{"compound": "Ca(OH)₂·H₂O", "space_group": "Cmc2₁, no. 36", "method": "r²SCAN+D3", "average volume per atom [A^3/atom]": 9.1}
{"compound": "TlCu2FeS3", "space_group": "Pma2", "method": "r²SCAN", "mass density [g/cc]": 5.84, "cohesive energy (E_coh) [eV per atom]": 3.76}
{"compound": "LiCa₃ intermetallic", "space_group": "R-3m, no. 166", "method": "r²SCAN+rVV10", "mass density [g/cc]": 1.40, "cohesive energy (E_coh) [eV per atom]": 2.02, "electronic density of states at the Fermi level N(EF) [per eV per atom]": 1.032}
{"compound": "W₂Ta intermetallic", "space_group": "P-3m1, no. 164", "method": "MACE-MPA-0 (machine-learned potential)", "average volume per atom [A^3/atom]": 16.7}
{"compound": "KNbB₂O₆", "space_group": "Cm, no. 8", "method": "optB86b-vdW", "ΔEf [eV per atom]": -2.62}
{"compound": "Ho₃In₅ intermetallic", "space_group": "Cmcm, no. 63", "method": "r²SCAN", "average volume per atom [A^3/atom]": 25.3}
{"compound": "B2 CoAl", "method": "GGA-PBE", "elastic stiffness c44 [GPa]": 140.9, "ν_VRH": 0.247, "longitudinal sound velocity vl (polycrystalline) [km s⁻¹]": 7.274, "polycrystalline shear wave velocity [km s⁻¹]": 4.216, "θD from elastic constants [K]": 615.5, "experiment": "Debye temperature 630 K (calorimetric, adiabatic low-temperature calorimetry)"}
{"compound": "B2 MgLa", "space_group": "Pm-3m", "system": "+2% uniaxial strain along [001], other dimensions held", "method": "LDA", "density of electronic states g(E) within roughly 0.2 eV on either side of the Fermi level [states/eV per atom]": 0.968, "mean Fermi velocity ⟨vF⟩ [10⁵ m/s]": 3.857, "strain-induced change in total energy [meV atom⁻¹]": 1.777, "σ_uniaxial (tensile > 0) [GPa]": 0.973}
{"compound": "Cd4MgTe5", "space_group": "R3m", "method": "PET-MAD-S 1.6 (machine-learned potential)", "frequency of the lowest Γ-point optical mode (negative values denote imaginary frequencies) [1/cm]": 16.88}
{"compound": "LiPH₃Cl", "space_group": "Pc, no. 7", "method": "r²SCAN+rVV10", "mass density [g/cc]": 1.39, "decomposition energy ΔEd (compound minus competing phases) [meV atom⁻¹]": 31, "cohesive energy (E_coh) [eV per atom]": 2.94}
{"compound": "PtSeO₃", "space_group": "C2/m, no. 12", "method": "r²SCAN+rVV10", "lowest zone-centre optical mode frequency [1/cm]": 83, "ω_max(Γ) with LO–TO splitting [1/cm]": 815}
{"compound": "silver cadmium gallium telluride (AgCdGaTe₃)", "space_group": "Cm, no. 8", "method": "r²SCAN with spin-orbit coupling", "r2SCAN spin splitting at the valence band maximum [meV]": 17, "r2SCAN Rashba coefficient αR at the valence band maximum [eV Å]": 0.69, "uniaxial share of the spin texture around the valence band maximum, calculated with r2SCAN [%]": 75, "overall weight of one spin axis in the VB-edge spin texture with the r2SCAN meta-GGA [%]": 68, "conduction-band-edge spin splitting calculated with r²SCAN [meV]": 9}